Simulation summary

When BiCu$_{2}$SbSe$_{4}$ (Pmn2$_{1}$, no. 31) is calculated with HSE, the calculated band-gap energy is 1.12 eV. When Ge$_{3}$SiO$_{8}$ (P2/m, no. 10) is calculated with HSE, the calculated band-gap energy is 4.36 eV. When Na3BaSr2Sb2As (Amm2) is calculated with HSE, the calculated band-gap energy is 1.58 eV. We ran HSE on Ag$_{2}$ZrF$_{8}$ (P$\bar{3}$m1, no. 164) and found that its calculated band-gap energy is 2.78 eV. When Ca$_{3}$SiO (Imma, no. 74) (ε_[010] = -2.4%, uniaxial) is calculated with HSE, the calculated band-gap energy is 0.38 eV. Experimentally, unstrained Ca3SiO (Imma) has a band gap of 0.87 eV (powder, diffuse reflectance). We ran r²SCAN on Cs$_{5}$ZrTiF$_{13}$ (P3m1, no. 156) and found that its calculated band-gap energy is 3.14 eV. We ran HSE on Ca$_{3}$SnBr$_{8}$ (R$\bar{3}$m, no. 166) and found that its calculated band-gap energy is 3.84 eV. When Lu$_{2}$AlNbO$_{7}$ (Cm, no. 8) ((001) in-plane biaxial strain of +0.8%) is calculated with GGA-PBEsol, the calculated band-gap energy is 4.09 eV. When MgCdSSe (P3m1, no. 156) is calculated with LDA, the calculated band-gap energy is 1.35 eV. When Sr3GeO5 (I4cm) is calculated with HSE, the calculated band-gap energy is 4.45 eV. We ran r²SCAN on SrCaZnAs$_{2}$ (Cmc2$_{1}$, no. 36) ((100) in-plane biaxial strain of +0.8%) and found that its calculated band-gap energy is 1.10 eV. We ran HSE on BaAgGa$_{3}$ (I4mm, no. 107) and found that its calculated band-gap energy is 0.00 eV. When Cd$_{4}$OSe$_{3}$ (P$\bar{4}$3m, no. 215) is calculated with HSE, the calculated band-gap energy is 0.77 eV. We ran r²SCAN on MgPb3S2SeTe (I4mm) and found that its calculated band-gap energy is 1.00 eV. When ZrNiGe (Pnma) is calculated with HSE, the calculated band-gap energy is 0.00 eV. We ran HSE on LuMn$_{2}$Sn$_{2}$ (I4/mmm, no. 139) ((100) in-plane biaxial strain of -3%) (remark: not the ground state) and found that its calculated band-gap energy is 0.00 eV. We ran HSE on LaGd$_{3}$O$_{4}$Cl$_{4}$ (Amm2, no. 38) and found that its calculated band-gap energy is 5.95 eV. We ran HISS+SOC on ZrGe$_{2}$O$_{6}$ (P$\bar{3}$1m, no. 162) (applied [11$\bar{2}$0]–[0001] shear of +6.75%) and found that its calculated band-gap energy is 6.03 eV. We ran revTPSS on CsYTe3O8 (R-3) and found that its calculated band-gap energy is 3.45 eV. We ran r2SCAN+rVV10 on CsIn$_{5}$S$_{8}$ (C2/m, no. 12) and found that its calculated band-gap energy is 1.93 eV. We ran HSE on CoInAlSe$_{4}$ (I$\bar{4}$, no. 82) and found that its calculated band-gap energy is 2.52 eV. We ran r²SCAN on Ta$_{2}$AuC (P6$_{3}$/mmc, no. 194) and found that its calculated band-gap energy is 0.00 eV. When Ag$_{3}$Zn$_{4}$F$_{12}$ (Im$\bar{3}$, no. 204) is calculated with HSE, the calculated band-gap energy is 0.00 eV. We ran r2SCAN0 on MgZnC (P4$_{2}$22, no. 93) and found that its calculated band-gap energy is 2.15 eV.